{"compound": "Sn2GeTe3", "space_group": "No. 36", "method": "HSE06 hybrid DFT", "calculated lowest direct bandgap [eV]": 1.01}
{"compound": "YCr2MoO6", "space_group": "No. 146", "method": "r2SCAN+U", "m(Mo) [Bohr magnetons]": -1.71}
{"compound": "AgAsSe2", "space_group": "No. 166", "method": "r2SCAN+SOC", "remark": "The undoped crystal's own electrons and holes change the coefficient by 10 μV/K or more up to 10¹⁹ per cm³ at 300 K, up to 10²⁰ at 600 K and up to 10²⁰ at 900 K, and the second set's often at heavier doping and lower temperature too. Those values, of which some even have their sign reversed, hang on the gap, and on giving electrons and holes the same relaxation time. r2SCAN usually makes a gap too narrow. HSE06 gives these bands a gap of 0.36 eV", "a-axis electrical conductivity per relaxation time σ/τ of the undoped material at 300 K [×10¹⁸ per Ω m s]": 1.2, "a-axis electrical conductivity per relaxation time σ/τ of the undoped material at 600 K [×10¹⁸ per Ω m s]": 10, "a-axis electrical conductivity per relaxation time σ/τ of the undoped material at 900 K [×10¹⁸ per Ω m s]": 28, "intrinsic c-axis conductivity normalised by the relaxation time τ at 300 K [×10¹⁸ per Ω m s]": 0.73, "intrinsic c-axis conductivity normalised by the relaxation time τ at 600 K [×10¹⁸ per Ω m s]": 6.9, "intrinsic c-axis conductivity normalised by the relaxation time τ at 900 K [×10¹⁸ per Ω m s]": 19}
{"compound": "Cu2In2Te3S", "space_group": "C2", "system": "Sn on In's site", "method": "HSE06 hybrid DFT", "(+1/0) charge transition level above the VBM [eV]": 0.73, "donor ionization energy (+1/0) [eV]": 0.26, "acceptor ionization energy (0/-1) [eV]": 0.83, "(0/-1) charge transition level below the CBM [eV]": 0.16}
{"compound": "La3RuAl3Sn2", "space_group": "No. 189", "method": "r2SCAN meta-GGA", "unscreened Drude plasma energy [eV]": 2.41, "ħω of the lowest plasmon [eV]": 13.28, "solar absorptance of an opaque sample [%]": 50, "visible transmittance T_vis at a film thickness of 10 nm [%]": 20, "width of the photon-energy range with hyperbolic dispersion [eV]": 0.00, "avg. Im ε_inter for λ from 800 to 2500 nm": 21}
{"compound": "NaSc(SeO3)2", "space_group": "Pnma", "method": "r2SCAN meta-GGA", "calculated bandgap [eV]": 4.32, "measured": "optical gap 5.5 eV (298 K, UV-vis diffuse reflectance)"}
{"compound": "Na3AgF7", "space_group": "No. 8", "method": "r2SCAN meta-GGA", "electron band mass [m0]": 6.20}
{"compound": "amorphous HfSiO4", "system": "Ce on Hf's site, mean over sites, Fermi level at the valence band's top, against fcc Ce and hcp Hf", "method": "r2SCAN meta-GGA", "remark": "the same calculation in HSE06 failed its lab check; a learned potential made the glass; a lower structure may be missing", "formation energy of the -1 charge state [eV]": 3.39}
{"compound": "ScSnF7", "space_group": "P21/c", "method": "r2SCAN meta-GGA", "calculated bandgap [eV]": 6.22}
{"compound": "IrPd4Al5", "space_group": "No. 123", "method": "r2SCAN meta-GGA", "ρλ figure of merit along the worst transport axis [×10⁻¹⁶ Ω m²]": 13.2}
{"compound": "SrPdGe2Si(1 0 1) slab", "space_group": "No. 107", "system": "outermost layer a half-occupied layer of Sr, subsurface Ge and, on the other side, outermost layer a half-occupied layer of Sr, subsurface Ge and Si", "method": "r2SCAN meta-GGA", "average surface formation energy [J m⁻²]": 0.92, "directionally averaged mean tensile surface stress f [N/m]": 1.1}
{"compound": "AgSnF6", "space_group": "No. 2", "system": "at 300 K", "method": "r2SCAN meta-GGA", "median group velocity of heat-carrying phonons along the direction of highest thermal conductivity [km/s]": 1.9, "median relaxation time of heat-carrying phonons along the highest-κ direction [ps]": 4.1}
{"compound": "TaSbO5", "space_group": "No. 11", "method": "r2SCAN meta-GGA", "E above hull [meV atom⁻¹]": 155, "cohesive energy (E_coh) [eV/atom]": 5.64, "mass per unit volume [g/cm3]": 5.23, "E_form (SOC) [eV/atom]": -2.107}
{"compound": "Sc3Rh2Au", "space_group": "No. 123", "method": "r2SCAN meta-GGA", "Sc 3d contribution to N(EF) in states per eV per Sc atom": 0.42, "Rh 4d contribution to N(EF) in states per eV per Rh atom": 0.23, "Au 5d contribution to N(EF) in states per eV per Au atom": 0.096}
{"compound": "Ta5Rh", "space_group": "No. 123", "method": "r2SCAN meta-GGA", "ΔHf [eV/atom]": -0.21}
{"compound": "Zr2AgGa2", "space_group": "No. 127", "method": "r2SCAN meta-GGA", "Ga 4p orbital occupancy per atom": 2.5, "normalized first moment of the occupied Ga 4p projected density of states about EF [eV]": -2.83}